First-principles data

MgZn5Al4N8 (C2) / PBE+D3 / computed Eg: 1.4 eV
orthorhombic trisodium yttrium hexafluoride (Pmn2_1, #31), spin-paired calculation / DFT-r2SCAN / computed Eg: 6.9 eV
triclinic Pb2PtI6 (P-1, #2) / DFT-HSE06 / computed Eg: 2.0 eV
rhombohedral Sn3(BO3)F3 (R3, #146) / DFT-HSE06 / computed Eg: 3.3 eV
monoclinic Sr3TlAs3 (Cm, #8) / DFT-r2SCAN / computed Eg: 0.0 eV
RbMgAs (P63/mmc) / r²SCAN+rVV10 / computed Eg: 1.1 eV
tetragonal HfSiSe4 (I4_1/amd, #141) / BLYP / computed Eg: 0.8 eV
monoclinic CsSiBr3 (P2_1/m, #11) / DFT-HSE06 / computed Eg: 4.0 eV
rock-salt strontium monosulfide (Fm-3m, #225), uniaxially strained by +3% along [001], zero transverse strain / GW (G₀W₀@PBEsol) / computed Eg: 4.0 eV [lab value: unstrained SrS (Fm-3m): band gap 4.32 eV (an indirect gap, at an unstated temperature)]
NaWSbO6 (R3) / DFT-HSE06 / computed Eg: 4.0 eV
monoclinic La3FeO5 (Pm, #6) / r²SCAN+U / computed Eg: 0.9 eV
tetragonal scandium oxyiodide (P4/nmm, #129) / optB86b-vdW / computed Eg: 2.0 eV